Calculated properties

| compound | symmetry | system | functional | remark | result | experiment |
|---|---|---|---|---|---|---|
| Zn2(O2)(SeO4)2 | P21/c, No. 14 | - | r2SCAN | - | opposite-spin valence band edge below the VBM 0.41 eV; opposite-spin conduction band edge above the CBM 0.32 eV | - |
| TeSe5 | C2 | Se vacancy, site 4c at 0.11 0.61 0.34, in the growth that favours it most | r²SCAN+rVV10 with HSE06 band edges | further charges may be stable | formation energy in the +2 charge state with the Fermi level at the valence band maximum 0.62 eV; formation energy in the +1 charge state with the Fermi level at the valence band maximum 0.79 eV; formation energy in the 0 charge state with the Fermi level at the valence band maximum 1.28 eV; formation energy in the -1 charge state with the Fermi level at the valence band maximum 1.75 eV; formation energy in the -2 charge state with the Fermi level at the valence band maximum 2.51 eV | - |
| BaCaAg2Te2F2 | P4mm | - | r2SCAN | - | static dielectric constant ε0 15.8 | - |
| La6In2NF | Fm-3m | - | r²SCAN+rVV10 | - | La–N nearest-neighbor distance 2.48 Å; La–F nearest-neighbor distance 2.63 Å; La–In nearest-neighbor distance 3.61 Å | - |
| ZnAlF5·2H2O | Imma, No. 74 | - | r2SCAN | - | average second-order on-site IFC of Zn atoms 171 N/m; average second-order on-site IFC of Al atoms 383 N/m; average second-order on-site IFC of O atoms 604 N/m; average second-order on-site IFC of H atoms 277 N/m; average second-order on-site IFC of F atoms 145 N/m | - |
| Sc4GeAsTe2 | P2/m, No. 10 | - | r2SCAN | - | mean atomic volume 23.1 Å³/atom | - |
| Na2Mn3O7 | P-1, No. 2 | - | HSE06 | - | max. abs. magnetic moment per Mn atom (within atomic spheres) 2.61 μ_B | - |
| Hf3S4Te2 | C2/m, No. 12 | - | rVV10 | - | lowest optical-branch frequency at the BZ center (negative for an imaginary mode) 46.51 1/cm | - |
| SrAuZn | P-6m2, No. 187 | - | r2SCAN | - | N_4d(EF) of Sr in states/(eV·Sr atom) 0.63; N_5d(EF) of Au in states/(eV·Au atom) 0.050; N_3d(EF) of Zn in states/(eV·Zn atom) 0.005 | - |
| Sr2AgAu6Ge | C2/m, No. 12 | - | r2SCAN | - | average interband contribution to Im(ε) in the 800–2500 nm range 38 | - |
| InGa3(BO3)4 | C2/c, No. 15 | - | r²SCAN+rVV10 | - | mean atomic volume 9.3 Å³/atom | - |
| NbS2H | - | two-dimensional structure, two layers, turned 180°, S over Nb | HSE06+D3 | - | computed direct band gap 3.027 eV; binding energy per unit area between the two layers 0.310 J m-2 | - |
| InSn2Br5 | I4/mcm, No. 140 | - | r²SCAN+rVV10 | - | mean atomic volume 30.4 Å³/atom | - |
| Sc2Te | P-3m1, No. 164 | - | vdW-DF-C09 | - | average DOS within approximately ±0.2 eV of the Fermi level 1.107 states/eV per atom | - |
| CaZn(SO4)2 | C2/m | - | r2SCAN | - | b-axis hole effective mass 1.7 m_0; hole eff. mass (17° from [10−1]) 2.5 m_0; mh at 23° to the (001) plane normal 11 m_0 | - |
| TbCoGa5 | P4/mmm, No. 123 | - | r2SCAN | - | N_5d(EF) of Tb in states/(eV·Tb atom) 0.29; N_3d(EF) of Co in states/(eV·Co atom) 0.50; N_4s(EF) of Ga in states/(eV·Ga atom) 0.030; N_4p(EF) of Ga in states/(eV·Ga atom) 0.16 | - |
| Fm-3m Ni(110) on F-43m InAs(110) | - | - | r²SCAN+rVV10 with HSE06 band edges | this method failed a lab check: a barrier's change between two metals on one substrate | Schottky barrier Φn -0.47 eV; Schottky barrier Φp 0.76 eV | - |
| Zn5Cr2N7 | Cc, No. 9 | - | r2SCAN | - | bulk modulus B 170 GPa | - |
| Ca3VN3 | Cmcm, No. 63 | - | PBEsol | - | mean atomic volume 15.5 Å³/atom | volume 16.02 Å³/atom (diffraction) |
| Ga7AlAs8 | F-43m | As vacancy, site 16e at 0.88 0.88 0.88, in the growth that favours it most | r²SCAN with HSE06 band edges | further charges may be stable | formation energy with the Fermi level at midgap 2.82 eV | - |
| AgCd2GaSe4 | I-42m, No. 121 | - | r²SCAN+rVV10 | - | 1D u_rms(Ag) at 298 K 0.185 Å; 1D u_rms(Cd) at 298 K 0.148 Å; 1D u_rms(Ga) at 298 K 0.117 Å; 1D u_rms(Se) at 298 K 0.127 Å | - |
| S | P3221 | - | r²SCAN+rVV10 | - | in-plane (ab) electron effective mass 1.6 m_0; electron effective mass along the c axis 0.37 m_0 | - |
| 1L hafnium disulfide covered by zinc-blende boron nitride (110) | - | - | r²SCAN+rVV10 | this method missed its lab check | film's out-of-plane static permittivity 7.14 | - |
| LaCoGe2 | Cmcm, No. 63 | (001) surface plane, outermost layer LaCoGe2, subsurface LaCoGe2 | r2SCAN | - | vacuum work function 3.82 eV | - |